{"compound": "Er2Pd2Pb", "space_group": "P4/mbm", "method": "DFT (r2SCAN)", "width of the hyperbolic region [eV]": 0.00, "mean imaginary part of the interband dielectric function from 800 to 2500 nm": 35}
{"compound": "Ni4Ge3Si", "space_group": "P21/m", "system": "at 600 K", "method": "DFT (r2SCAN)", "remark": "metallic, and in good metals electrons carry most of the heat; by PBEsol, their part is 69 W/(m K) at 300 K; the lattice part leaves out scattering by electrons, so may be too high", "lattice contribution to the thermal conductivity [W/(m·K)]": 3.1, "lattice thermal conductivity κl in the absence of isotopic disorder [W/(m·K)]": 3.2, "κph with boundary scattering for 100 nm grains [W/(m·K)]": 2.6, "lattice contribution to the thermal diffusivity [mm²/s]": 1.0, "isochoric heat capacity per unit volume [MJ/(m³ K)]": 3.13, "heat-capacity-weighted anharmonic phonon linewidth as a percentage of frequency": 3.0}
{"compound": "lanthanum nickel nitride (La4Ni2N)", "space_group": "C2/m", "method": "DFT (r2SCAN)", "La 5d PDOS at EF (states/eV/La atom)": 0.92, "La 4f PDOS at EF (states/eV/La atom)": 0.086, "Ni 3d PDOS at EF (states/eV/Ni atom)": 0.39, "N 2p PDOS at EF (states/eV/N atom)": 0.14}
{"compound": "Ba3InSb2O9", "space_group": "P-3m1", "method": "DFT (r2SCAN)", "formation enthalpy [eV/atom]": -2.33}
{"compound": "NbSnS2Se2", "space_group": "P-6m2", "system": "at 0.5 GPa", "method": "HSE06+D3(BJ)", "calculated Eg [eV]": 0.00}
{"compound": "magnesium antimonide (MgSb5)", "space_group": "C2/m", "method": "r2SCAN+rVV10", "density [g/cm^3]": 5.90, "cohesive energy Ec [eV/atom]": 2.64, "electronic DOS g(EF) [per eV per atom]": 0.192}
{"compound": "CaV2O6·4H2O", "space_group": "P-1", "measured": "volume = 10.13 Å³/atom (298 K, diffraction)", "method": "DFT (r2SCAN)", "cell volume per atom [Å^3/atom]": 9.9}
{"compound": "ScNiSi in contact with GaN(0001)", "method": "DFT (r2SCAN)", "γ_int [J m⁻²]": 0.90}
{"compound": "PdRuTe4", "space_group": "P21/c", "method": "DFT (r2SCAN)", "unscreened plasma energy of the conduction electrons [eV]": 2.88, "minimum unscreened plasma energy over polarizations [eV]": 2.50, "lowest volume plasmon energy Ep [eV]": 18.74, "fraction of incident sunlight absorbed by an opaque specimen [%]": 50, "visible light transmittance of a 10 nm film [%]": 25, "width of the hyperbolic region [eV]": 0.00}
{"compound": "CaCu5-type ThNi5", "method": "DFT (r2SCAN)", "net spin moment with SOC [μB per formula unit]": 1.22}
{"compound": "ML MoSSe (S side down)/Au(100)", "method": "r2SCAN+rVV10", "unrelaxed separation energy per unit area [J m⁻²]": 0.753, "interlayer distance [Å]": 2.63, "contact work function [eV]": 5.18, "vacuum-level shift ΔE_vac upon sheet adsorption [eV]": -0.959}
{"compound": "strontium iridium oxide (SrIr2O6)", "space_group": "P-31m", "method": "hybrid DFT (HSE06)", "largest sphere-integrated Ir moment magnitude [μ_B]": 0.82, "largest sphere-integrated O moment magnitude [μ_B]": 0.26}
{"compound": "Rb2AgICl4", "space_group": "C2/c", "method": "r2SCAN+rVV10", "cell volume per atom [Å^3/atom]": 35.0}
{"compound": "strontium palladium silicide (SrPdSi)", "space_group": "P213", "system": "(100) face, Pd termination above Sr", "method": "DFT (r2SCAN)", "work function Φ [eV]": 3.23}
{"compound": "magnesium rhodium germanide (MgRh4Ge6)", "space_group": "I-42m", "method": "DFT (r2SCAN)", "mean imaginary part of the interband dielectric function from 800 to 2500 nm": 20}
{"compound": "calcium rhodium arsenide (CaRhAs)", "space_group": "P213", "method": "DFT (r2SCAN)", "unscreened plasma energy of the conduction electrons [eV]": 2.44, "lowest volume plasmon energy Ep [eV]": 12.86, "localized surface plasmon resonance quality factor −ε1/ε2 at 633 nm": 0.04, "fraction of incident sunlight absorbed by an opaque specimen [%]": 47, "visible light transmittance of a 10 nm film [%]": 32, "mean imaginary part of the interband dielectric function from 800 to 2500 nm": 31}
{"compound": "Au2(Se2O5)(SeO3)2", "space_group": "C2/c", "system": "vacancy on the gold sublattice (V_{Au}), site 4c at 0.25 0.25 0, in equilibrium with the phases into which the crystal would decompose", "method": "r2SCAN with HSE06 band edges", "remark": "further charges may be stable", "E_f(q = -3, EF = E_VBM) [eV]": 9.91}
{"compound": "tetragonal chalcocite (cuprous sulfide)", "system": "Cu/S site exchange, charge: 0", "method": "DFT (r2SCAN)", "remark": "ends as another defect, in which an exchanged atom lies far from the site that it was given", "total energy change on exchanging the positions of two nearby atoms [eV]": 2.30}
{"compound": "Bi2Se2S", "space_group": "R3m", "system": "p-type conduction", "method": "r2SCAN + SOC", "remark": "The undoped crystal's own electrons and holes change the coefficient by 10 μV/K or more up to 10¹⁸ per cm³ at 300 K, up to 10¹⁹ at 600 K and up to 10²⁰ at 900 K, and the second set's often at heavier doping and lower temperature too. Those values, of which some even have their sign reversed, hang on the gap, and on giving electrons and holes the same relaxation time. r2SCAN usually makes a gap too narrow. HSE06 gives these bands a gap of 0.38 eV", "thermopower S with 1e+18 carriers/cm³ at 900 K [μV/K]": -55, "thermopower S with 1e+20 carriers/cm³ at 900 K [μV/K]": 300, "thermopower S with 1e+21 carriers/cm³ at 900 K [μV/K]": 168}
{"compound": "Ca4CoSn8 intermetallic", "space_group": "Pmm2", "method": "DFT (r2SCAN)", "g(EF) [per eV per atom]": 0.50}
{"compound": "Zr3NiIr2Ga3 intermetallic", "space_group": "P-62m", "method": "DFT (r2SCAN)", "B0 [GPa]": 169}
{"compound": "alpha-pentatantalum trisilicide", "measured": "a = 6.516 Å (T2, tetragonal)", "method": "hybrid DFT (HSE06)", "a-axis lattice constant [Å]": 6.524, "c-axis length [Å]": 11.766}
{"compound": "Ru3Be17 intermetallic", "space_group": "Im-3", "method": "DFT (r2SCAN)", "B0 [GPa]": 158}
{"compound": "C40 molybdenum disilicide", "system": "+3% uniaxial strain along [0001]", "method": "hybrid DFT (HSE06)", "calculated min. direct gap [eV]": 1.175, "ΔE vs. the undeformed cell [meV/atom]": 13.47, "uniaxial normal stress (compression negative) [GPa]": 10.67}
{"compound": "Li3Cr2HfS6", "space_group": "C2/m", "method": "DFT (r2SCAN)", "net magnetization [μ_B/atom]": 0.00}
{"compound": "manganese protactinium selenide (Mn3PaSe6)", "space_group": "R3", "method": "DFT (r2SCAN)", "mean net atomic charge of Mn from Bader analysis [e]": 1.21, "mean net atomic charge of Pa from Bader analysis [e]": 2.16, "mean net atomic charge of Se from Bader analysis [e]": -0.96}
{"compound": "YRuAl intermetallic", "space_group": "Pnma", "method": "DFT (r2SCAN)", "imaginary part of the interband dielectric function at 0.5 eV": 50, "imaginary part of the interband dielectric function at 0.75 eV": 40, "imaginary part of the interband dielectric function at 1 eV": 42, "imaginary part of the interband dielectric function at 1.25 eV": 40, "imaginary part of the interband dielectric function at 1.5 eV": 34, "imaginary part of the interband dielectric function at 2 eV": 24}
{"compound": "HfZrFe intermetallic", "space_group": "C2/m", "method": "DFT (r2SCAN)", "mean net atomic charge of Hf from Bader analysis [e]": 0.62, "mean net atomic charge of Zr from Bader analysis [e]": 1.06, "mean net atomic charge of Fe from Bader analysis [e]": -1.67}
{"compound": "LaNi2RhGa4 intermetallic", "space_group": "R-3m", "method": "DFT (r2SCAN)", "g(EF) [per eV per atom]": 0.41}
{"compound": "lanthanum palladium germanide (La3Pd4Ge4)", "space_group": "Immm", "system": "neutral vacancy on the germanium sublattice (V_{Ge}), site 4i at 0 0 0.45, Ge-rich", "method": "DFT (r2SCAN)", "defect formation energy [eV]": 2.27}
{"compound": "C3H5N3S", "space_group": "P21/c", "method": "r2SCAN+rVV10", "elastic tensor component C44 [GPa]": 4.2, "elastic tensor component C55 [GPa]": 11.3, "elastic tensor component C66 [GPa]": 7.6, "elastic tensor component C15 [GPa]": -4.0, "elastic tensor component C25 [GPa]": 4.8, "elastic tensor component C35 [GPa]": -4.8}
{"compound": "TiMoB2", "space_group": "Amm2", "method": "DFT (r2SCAN)", "g(EF) [per eV per atom]": 0.17}